Task: estimate the HSE06 result for Co substituting for Cu in stannite Cu2CdSnS4 (space group I-42m) (1 in 8) (remark: doubtful: the moment doesn't fit the electron count, so bands are partly filled on this k-mesh).
Answer: computed widest gap near the Fermi level 0.987 eV, computed gap between filled and empty levels 0.000 eV, net spin moment of the cell 2.75 μB and largest spin moment on one atom 2.457 μB
When undoped Cu2CdSnS4 (tetragonal, I-42m) is measured, the band gap is 1.39 eV.

Task: estimate the r2SCAN result for S substituting for O (3-fold site) in RbLiZnO2 (space group C2/m) (8.33% S).
Answer: computed widest gap near the Fermi level 2.811 eV and computed gap between filled and empty levels 2.811 eV

Q: What does HSE06 give for YbMgSn (space group P31m) (remark: 4f levels left out)?
A: The computed widest gap near the Fermi level is 0.202 eV and the computed gap between filled and empty levels is 0.202 eV.

Task: estimate the GW (G0W0@r2SCAN) result for H6Cu3ZnO6Cl2 (space group P-3m1).
Answer: computed widest gap near the Fermi level 3.705 eV and computed gap between filled and empty levels 3.705 eV

Q: What does r2SCAN give for Ge(Sb) (site 3 of 4) in a sheet of In2 Sb4 Se4 Te5 (x_Ge = 12.5%)?
A: The computed widest gap near the Fermi level is 0.599 eV and the computed gap between filled and empty levels is 0.000 eV.

Task: estimate the HSE06 result for Se(I) (site 1 of 3) in Cs1 I5 Rb4 (space group Immm) (site fraction 1/15).
Answer: computed widest gap near the Fermi level 2.623 eV, computed gap between filled and empty levels 1.636 eV and net spin moment of the cell 1 μB

Task: estimate the LDA result for stibnite Sb2S3.
Answer: computed widest gap near the Fermi level 1.200 eV and computed gap between filled and empty levels 1.200 eV
Experimentally, it has a band gap of 1.72 eV (stibnite).

Q: What does r2SCAN give for CsTe (space group Pbam)?
A: The computed widest gap near the Fermi level is 1.323 eV and the computed gap between filled and empty levels is 1.323 eV.

Task: estimate the HSE06 result for Ba2 N3 Ta1 (space group C2/c).
Answer: computed widest gap near the Fermi level 3.000 eV and computed gap between filled and empty levels 3.000 eV

Task: estimate the DSH result for Al2Ti2GeO9 (space group C2/m).
Answer: computed widest gap near the Fermi level 5.277 eV and computed gap between filled and empty levels 5.277 eV

Task: estimate the RS-DDH result for a neutral P vacancy (7-fold site) in Ca2Mg2CuP3 (space group P63/mmc) (48-atom cell) (remark: doubtful: the moment doesn't fit the electron count, so bands are partly filled on this k-mesh).
Answer: computed widest gap near the Fermi level 0.649 eV, computed gap between filled and empty levels 0.000 eV, net spin moment of the cell 0.500 μB and largest spin moment on one atom 0.027 μB

Q: What does r2SCAN+D3(BJ)-ATM give for NbBr2I2 (space group Immm)?
A: The computed widest gap near the Fermi level is 1.056 eV and the computed gap between filled and empty levels is 1.056 eV.

Q: What does HSE06 give for Ge(Si) in Ba1 O3 Si1 (space group P212121) (x_Ge = 12.5%)?
A: The computed widest gap near the Fermi level is 6.138 eV and the computed gap between filled and empty levels is 6.138 eV.

Q: What does HSE06 give for Br6 Pb1 Rb4 (space group R-3c)?
A: The computed widest gap near the Fermi level is 4.835 eV and the computed gap between filled and empty levels is 4.835 eV.

Q: What does B3PW91 give for a neutral Ti vacancy (site 1 of 2) in Zn2Ti3O8 (space group C2/m) (26-atom cell) (remark: doubtful: the cell, or its vacuum, may be too small for this result)?
A: The computed widest gap near the Fermi level is 1.508 eV and the computed gap between filled and empty levels is 1.361 eV.

Q: What does DD-PBE0 give for Mo1 O4 Zn1 (space group C2/m)?
A: The computed widest gap near the Fermi level is 6.133 eV and the computed gap between filled and empty levels is 6.133 eV.
In experiments on Mo1 O4 Zn1 (P2/c), the band gap is 3.17 eV (powder, diffuse reflectance).